DFT results

Ga12PoS11 [P3m1, no. 156]; HSE06+D3; volume 21.5 Å³/atom
rutile vanadium(IV) oxide, +1% [110] uniaxial strain; PET-OMat-S (machine-learned potential); volume 10.4 Å³/atom [experimental value: unstrained VO2 (P42/mnm): volume 9.77 Å³/atom (diffraction)]
yttrium indium aluminum phosphide (YIn7Al24P32) [P-43m, no. 215]; r²SCANh; volume 21.8 Å³/atom
gadolinium niobium sulfide (GdNbS4) [C2/c, no. 15]; SevenNet-l3i5 (machine-learned potential); volume 22.4 Å³/atom